Simulation summary

Compound & Symmetry & Theory & Cell volume per atom [A^3/atom] & lab value \\
\hline
Rb$_{2}$TlLuF$_{6}$ (rubidium thallium lutetium fluoride) & #4 & DFT-HSE06 & 21 & - \\
α-Sc & - & WC & 24 & volume 25.00 Å³/atom (diffraction) \\
Y-Ir-In compound Y$_{2}$Ir$_{2}$In & #71 & DFT-r2SCAN & 21 & - \\
Eu-Pd-Tl compound EuPdTl$_{2}$ & #63 & DFT-r2SCAN & 25 & volume 24.55 Å³/atom (diffraction) \\
ScRhS$_{3}$ (scandium rhodium sulfide) & #2 & DFT-r2SCAN & 19 & - \\
Ta$_{2}$NbCN$_{2}$ & #156 & optB86b-vdW & 11 & - \\
Sn$_{3}$I$_{8}$Cl$_{12}$ & #5 & r2SCAN+rVV10 & 37 & - \\
Li3Mg2TaO6 & Fddd & r2SCANh & 9 & - \\